{"compound": "KSi2N3", "space_group": "P2_1/c, no. 14", "method": "HSE", "mean atomic volume [Å³ per atom]": 11.8}
{"compound": "Ru3Pd2Ge2Si3", "space_group": "Cmmm, no. 65", "system": "at 3 GPa", "method": "GGA-PBEsol", "mean atomic volume [Å³ per atom]": 13.2}
{"compound": "AuBO3", "space_group": "C2/c, no. 15", "method": "r2SCAN+rVV10", "mean atomic volume [Å³ per atom]": 11.6}
{"compound": "tsumoite (BiTe)", "method": "rev-vdW-DF2", "mean atomic volume [Å³ per atom]": 34.9, "expt.": "volume = 33.94 Å³/atom (diffraction)"}